Simulation summary

Crystal & Space group & System & Theory & Remark & Result \\
\hline
Ag1 S2 Y1 & P3m1 & (11-20) facet, 10.0 Å film & HISS & - & surface ionization energy 5.95 eV \\
C$_5$H$_{11}$Cl$_3$GaN & P-1 & - & r²SCAN+rVV10 & - & distance to the next valence band 0.00 eV \\
In1 Zn2 Zr2 & Cmmm & - & r²SCAN & - & shear modulus 65.7 GPa; Young's modulus 164 GPa; Poisson ratio 0.25; density 7.53 g/cm³; hydrostatic bulk modulus 110 GPa; universal anisotropy index 0.49 \\
B2 C1 Co2 Y1 & I4/mmm & - & r²SCAN & - & elastic constant (C11) 308 GPa; elastic constant (C12) 151 GPa; elastic constant (C13) 131 GPa; elastic constant (C33) 282 GPa; elastic constant (C44) 68.7 GPa; elastic constant (C66) 154 GPa \\
Nb1 Rb3 Se1 Te3 & R3m & -2.4% biaxial strain in the (0001) plane & evGW0@r²SCAN & - & calculated smallest direct gap 2.825 eV \\
O6 Sb1 Sc1 Ti1 & P-31c & titanium-site niobium & r²SCAN with HSE06 band edges & - & emission width at 300 K (hole capture at charge 0) 0.62 eV \\
D022 VAl$_3$ & - & - & TM & - & density of states within about 0.2 eV of the Fermi level 0.234 states/eV per atom; mean Fermi velocity 1.997 10⁵ m/s \\
Ca1 Lu1 O4 Sc1 & Pnma & - & an estimate of Ce³⁺'s light (PBEsol ΔSCF and a learned potential's force constants, scaled to measurement) & - & estimated energy of Ce³⁺'s 5d-4f emission 2.30 eV \\
Br4 Cd1 Mg1 & R-3m & - & r²SCAN+rVV10 & - & formation energy -1.37 eV per atom \\
Tb12Os5C15 & P-62m & - & r²SCAN & metallic, and in good metals electrons carry most of the heat & bulk over shear modulus 1.86; longitudinal sound speed 4.67 km/s; transverse sound speed 2.61 km/s; mean sound speed 2.91 km/s; Debye temperature 344 K; minimum lattice thermal conductivity 0.87 W/(m K) \\
AgFeCr4Se8 & F-43m & - & r²SCAN & - & elastic constant (C11) 105 GPa; elastic constant (C12) 58.7 GPa; elastic constant (C44) 32.1 GPa \\
Bi2 Fe1 Y6 & P-62m & - & r²SCAN+rVV10 & - & electrons per atom (filled shells, Y 4d) 2.1; band centre from the Fermi level (filled shells, Y 4d) -1.67 eV; electrons per atom (filled shells, Fe 3d) 6.6; band centre from the Fermi level (filled shells, Fe 3d) -2.70 eV; electrons per atom (filled shells, Bi 6s) 1.6; band centre from the Fermi level (filled shells, Bi 6s) -11.48 eV \\
Au1 Ge1 La2 & P2$_1$/m & - & r²SCAN & - & mean Bader charge (La) 1.45 e; mean Bader charge (Au) -1.42 e; mean Bader charge (Ge) -1.49 e \\
Li1 Mo1 O2 & R-3m & - & r²SCAN+U & - & magnetisation 0.00 T; lead of parallel spins over the best other order -228 meV per magnetic atom \\
a-Al$_{42.86}$N$_{14.29}$O$_{42.86}$ & - & aluminum-site titanium, mean over sites & HSE & this method missed its lab check in oxides; a learned potential made the glass; only 2 of 6 sites gave a value & vertical level above valence band (charge 0 to -1) 5.34 eV; vertical level below conduction band (charge 0 to -1) -0.70 eV \\
SrPd4GaSn2 & R-3m & - & r²SCAN & - & states at the Fermi level per eV per atom of its element (Sr 4d) 0.40; states at the Fermi level per eV per atom of its element (Pd 4d) 0.26; states at the Fermi level per eV per atom of its element (Ga 4s) 0.060; states at the Fermi level per eV per atom of its element (Ga 4p) 0.30; states at the Fermi level per eV per atom of its element (Sn 5s) 0.062; states at the Fermi level per eV per atom of its element (Sn 5p) 0.56 \\